DFT results

compound	symmetry	system	theory	remark	result	experiment
Mg2Zn3Se4Te	Imm2	at 4 GPa	HSE06	-	calculated lowest direct bandgap 2.557 eV	-
Mg2CdZnO4	Cm	-	r²SCAN+D3(BJ)-ATM	-	calculated lowest direct bandgap 1.918 eV	-
NaO3Cl	P213	-	HSE06	-	calculated lowest direct bandgap 7.669 eV	-
tetragonal SiGe3O8	P-4	under biaxial strain of +1.2% in the (001) plane	rev-vdW-DF2	-	calculated lowest direct bandgap 4.188 eV	-
Pb4Sn2SeTe5	P3m1	-	HSE06	-	calculated lowest direct bandgap 0.674 eV	-
monoclinic FeTeSe	P2/m	-	SCAN+rVV10	doubtful: the gap is so narrow that the bands may be crossed or inverted	calculated lowest direct bandgap 0.428 eV	-
PbCdSn2Se4	C2/m	-	PBEsol	-	calculated lowest direct bandgap 0.395 eV	-
Sr3Sc2O5Se	P4/mmm	-	HSE06	-	calculated lowest direct bandgap 4.249 eV	-
monoclinic Cu4Hf2Te5S	Cm	-	r2SCAN	-	calculated lowest direct bandgap 0.575 eV	-
monoclinic La2AgP2O	C2/m	-	BLYP	-	calculated lowest direct bandgap 0.294 eV	-
Pb3GeSe4	I4/mmm	-	HSE06	-	calculated lowest direct bandgap 0.508 eV; median of the optical transition energies 2.714 eV	-
LiCaCoH6	F-43m	+2% biaxial strain in the (110) plane	HSE06	-	calculated lowest direct bandgap 4.490 eV	-
rhombohedral Pb5S3Se2	R-3m	-	r²SCAN+rVV10	-	calculated lowest direct bandgap 0.557 eV	-
KSbS2	C2/c	-0.75% uniaxial strain along [010]	HSE06	-	calculated lowest direct bandgap 2.321 eV	unstrained KSbS2 (C2/c): band gap 1.67 eV (polycrystal, 300 K, database entry flagged as not calculated)
rhombohedral TeS2	R-3m	uniaxial strain ε = +2.4% along [11-20]	HSEsol	-	calculated lowest direct bandgap 0.967 eV	-
rhombohedral BaCaPBr	R3m	fixed BaCaPCl cell	ωB97X	-	calculated lowest direct bandgap 6.691 eV	-
InVO4	Cmcm	at 10 GPa	HSE06	-	calculated lowest direct bandgap 4.787 eV	-
trigonal BaTa2O6	P-31m	under biaxial strain of -1.5% in the (11-20) plane	HSE06	-	calculated lowest direct bandgap 6.078 eV	unstrained BaTa2O6 (tetragonal, P4/mbm): band gap 3.8 eV
orthorhombic InNbO4	Pnc2	under biaxial strain of +1.2% in the (001) plane	rev-vdW-DF2	-	calculated lowest direct bandgap 3.216 eV	-
Pb3Hg2S4Se	I-4m2	-	HSE06	-	calculated lowest direct bandgap 1.380 eV	-
Zn4S2SeTe	P3m1	-1% uniaxial strain along [0001]	GLLB-SC	-	calculated lowest direct bandgap 0.932 eV	-
tetragonal Ga2SSe2	I41md	-	r²SCAN0	-	calculated lowest direct bandgap 3.768 eV	-
Pb4Zn4S7Se	P3m1	on the lattice of Pb4Cd4S7Se	PBEsol	-	calculated lowest direct bandgap 0.596 eV	-
trigonal MgSnZn4O6	P3	-	HSE06	-	calculated lowest direct bandgap 3.003 eV	-